formula	symmetry	method	melting temperature Tm calculated with a foundation potential [K]	heat of fusion by a universal potential [kJ/mol]	volume change on melting (universal potential) [%]	experimental value
L12 HfAl3	-	PET-MAD, by thermodynamic integration	1806	104.8	7.8	HfAl3 (I4/mmm): melting point = 1863 K (assessed phase diagram)
Zr5Al3	I4/mcm	PET-OMat, by thermodynamic integration	1502	135.2	1.7	Zr5Al3 (phase not stated): melting point = 1395 °C (incongruent)